First-principles data

We ran PET-OMat-S (machine-learned potential) on NiCuRu (P3m1) and found that its B_0 is 198 GPa.
When HfZr3CN3 (Pm-3m, cubic) is calculated with r2SCAN, the B_0 is 261 GPa.
When AuCu2In (P-3m1, trigonal) is calculated with PBEsol, the B_0 is 116 GPa.
When Rb4Pb3Sn (P-43n) is calculated with r2SCAN+rVV10, the B_0 is 13 GPa.
We ran r2SCAN+rVV10 on Tl2SiF6 (P-3m1, trigonal) and found that its B_0 is 39 GPa.
When Mn2TaGa (Fm-3m, cubic) is calculated with r2SCAN, the B_0 is 114 GPa.
When half-Heusler YNiSb is calculated with PET-OMAD-S (machine-learned potential), the B_0 is 96 GPa.
When zinc-blende SnGe ((001) in-plane biaxial strain of +0.8%) is calculated with PBEsol, the B_0 is 51 GPa.
We ran r2SCAN+rVV10 on BaMgSn (P4/nmm, tetragonal) and found that its B_0 is 35 GPa.
When V3Cr2Al2C3 (R-3m, rhombohedral) is calculated with r2SCAN, the B_0 is 164 GPa.
We ran PET-OMat-S (machine-learned potential) on W2VN3 (P-6m2, hexagonal) and found that its B_0 is 337 GPa.
We ran PBE on TaPd2 (Immm, orthorhombic) and found that its B_0 is 207 GPa.
When rock-salt BaSe (Fm-3m, cubic) ((001) in-plane biaxial strain of +1%) is calculated with PBEsol, the B_0 is 37 GPa. Experimentally, BaSe (Fm-3m) has a bulk modulus of 43 GPa (high-pressure x-ray diffraction).
When TaMoC2 (P-3m1, trigonal) is calculated with SevenNet-0 (machine-learned potential), the B_0 is 303 GPa.
When ZrCuGe (Pnma, orthorhombic) is calculated with r2SCAN, the B_0 is 146 GPa.
When zinc-blende CdTe (F-43m) is calculated with Stillinger-Weber (force field), the B_0 is 28 GPa. Measurements on CdTe (F-43m) find a bulk modulus of 42.4 GPa.